Simulation summary

r2SCAN with HSE06 band edges predicts that a carbon dopant on an oxygen site in trigonal BaSb2O6 in P-31m (remark: further charges may be stable) has a unpaired electrons (charge +4) of 0.00, a unpaired electrons (charge +2) of 0.00, a unpaired electrons (charge 0) of 0.00, a unpaired electrons (charge -1) of 1 and a unpaired electrons (charge -2) of 0.00.

DFT-PBEsol predicts that a neutral indium vacancy defect in tetragonal LaY2In in I-4m2 (relative to the pure elements, supercell of 36 atoms) has a formation energy of 3.09 eV.

DFT-HSE06 gives a native oxygen interstitial in amorphous Si40N40O20 (at.%) (site-to-site average) (remark: this method failed its lab check in oxides; a learned potential made the glass; the carrier often lies away from the defect) a transition level above valence band (+1/0) of 0.66 eV and a transition level below conduction band (+1/0) of 4.03 eV.

DFT-r2SCAN predicts that largely disordered Mo3Ca on a-HfO2, with 4.5 O/nm² at the interface (remark: a learned potential made the glass; this method failed its lab check) has an effective work function of 3.513 eV.

DFT-PBEsol gives monoclinic Ca2W2N5 in C2/m a formation energy of -0.86 eV/atom.

Measurements on Ti2V2C3N (alloy, Fm-3m) find a Poisson's ratio of 0.2 (sound velocity). MACE-MPA-0 (machine-learned potential) predicts that rhombohedral Ti2V2C3N in R-3m has an elastic constant C44 of 215.6 GPa, a Poisson's ratio (Hill average) of 0.243, a longitudinal speed of sound in a polycrystal of 10.09 km/s, a transverse speed of sound in a polycrystal of 5.875 km/s and an elastic Debye temperature of 918.4 K.

DFT-r2SCAN gives tetragonal SrY4Mg5 in P4/mmm (remark: the magnetic order is undecided) a net magnetic moment of 0.03 μB/atom.

DFT-PBEsol gives orthorhombic LaScAl2O6 in Imm2 (remark: without LO-TO splitting) a highest zone-center phonon frequency of 748 cm-1.

PBEsol+DMFT at 600 K, paramagnetic gives tetragonal CrRu4Ga2Al in I4mm (double counting: following, kelvin: 600) a paramagnet's gap by DMFT of 0.0 eV, a paramagnet's largest lasting local moment along one axis by DMFT of 2.40 μB and a largest instantaneous local moment along one axis by DMFT of 2.86 μB.

r2SCAN+rVV10 gives monoclinic CsScP2Se2S5 in C2 a formation energy of -0.95 eV/atom.

DFT-r2SCAN gives LaIrZn in P-6m2 (+0.8% uniaxial strain along [1-100]) a lowest optical phonon at the zone centre (negative if imaginary) of 60.97 cm⁻¹.

r2SCAN+U gives 12R-Rb2LiFeF6 a formation energy of -2.98 eV/atom.

DFT-r2SCAN predicts that CoZn4 in I4/mmm has a mean Bader basin volume (Co) of 12.6 Å³ and a mean Bader basin volume (Zn) of 13.4 Å³.

r2SCAN+rVV10 gives tetragonal RbLi2AsSe4 in I-42m a formation energy of -0.89 eV/atom.

DFT-r2SCAN predicts that tetragonal RbIF in I4/mmm has a density of 4.208 g/cm³, a mean distance to the nearest neighbour of 2.659 Å, a lattice constant a of 4.175 Å, a lattice constant c of 20.96 Å and a mean distance from the Rb site to its 5 nearest neighbours of 2.916 Å.

r2SCAN+rVV10 with HSE06 band edges gives Mo0.75W0.25Te2 on WSe2 an electron barrier from the lower sheet into the upper of -0.192 eV.

DFT-PBEsol gives rhombohedral In2Ga3AsBi4 in R3m a bulk modulus of 42 GPa.

HSE06+SOC gives conduction electrons in tetragonal Zn4BeS5 in I-4m2 a Seebeck coefficient at 600 K (doping 1e+18 per cm³) of -401 μV/K, a Seebeck coefficient at 600 K (doping 1e+19 per cm³) of -212 μV/K and a Seebeck coefficient at 600 K (doping 1e+20 per cm³) of -81 μV/K.

DFT-r2SCAN gives orthorhombic Rh4CuGa3 in Pmmm a mean interband ε2 from 800 to 2500 nm of 28.

r2SCAN+U+rVV10 predicts that orthorhombic Tl3CoBr6 in Cmc21 has a band centre from the Fermi level (filled shells, Br 4p) of -1.95 eV.

SOGGA gives tetragonal Al2TeSe4 in I4/m (under uniaxial strain of -3% in the [110] direction) a lowest optical phonon at the zone centre (negative if imaginary) of 93.18 cm⁻¹, a mean electronic relative permittivity of 10.70 and a long-wavelength refractive index (mean over directions) of 3.271.

DFT-r2SCAN gives rhombohedral Cs4ZnP2 in R-3m (+1.6% biaxial strain parallel to (0001)) a lattice constant a of 6.274 Å, a lattice constant c of 27.30 Å, a density of 3.528 g/cm³, a mean distance to the nearest neighbour of 3.019 Å, a shortest distance from Cs to its first shell of neighbours of 3.513 Å and a longest distance from Cs to its first shell of neighbours of 3.816 Å.

r2SCAN+rVV10 predicts that monoclinic Ca8Bi3Sb3 in C2 has a nearest neighbours (Ca–Sb) of 3.15 Å and a nearest neighbours (Ca–Bi) of 3.20 Å.

MACE-MPA-0 (machine-learned potential) predicts that W2Ru in P-3m1 has a shear modulus (Hill average) of 67.68 GPa, a Young's modulus (Hill average) of 188.6 GPa, an elastic constant C11 of 442.2 GPa, an elastic constant C12 of 239.7 GPa, an elastic constant C13 of 207.0 GPa and an elastic constant C33 of 454.2 GPa.

DFT-r2SCAN gives monoclinic Pd3CuAu4 in C2/m a states at the Fermi level per eV per atom of its element (Pd 4d) of 0.31, a states at the Fermi level per eV per atom of its element (Cu 3d) of 0.081 and a states at the Fermi level per eV per atom of its element (Au 5d) of 0.11.

r2SCAN+rVV10 predicts that cubic MgSc6Te8 in Fm-3m has a formation energy of -1.31 eV/atom.

DFT-HSE06 gives orthorhombic BiCu2O2(PO4) in Pnma a calculated band gap of 3.67 eV.

DFT-r2SCAN predicts that tetragonal La2AuIn in P4/mmm has a formation energy of -0.73 eV/atom.

r2SCAN+rVV10 gives triclinic Cs2PSe5 in P-1 a mean electron effective mass of 1.30 m_e.

r2SCAN+rVV10 predicts that triclinic C15H10N2OS in P-1 has an electrons per atom (filled shells, N 2p) of 3.5, a band centre from the valence band top (filled shells, N 2p) of -3.82 eV, an electrons per atom (filled shells, S 3p) of 3.9 and a band centre from the valence band top (filled shells, S 3p) of -3.05 eV.

DFT-r2SCAN predicts that tetragonal La8Ag in I4/mmm has an absorption of a small sphere in water (400 to 700 nm) of 14 μm²/μm³ and an absorption of a small sphere in water (700 to 1350 nm) of 2.8 μm²/μm³.

MN12-SX predicts that orthorhombic Al2B4N3P3 in C222 (under uniaxial strain of +3% in the [100] direction) has a calculated band gap of 1.05 eV.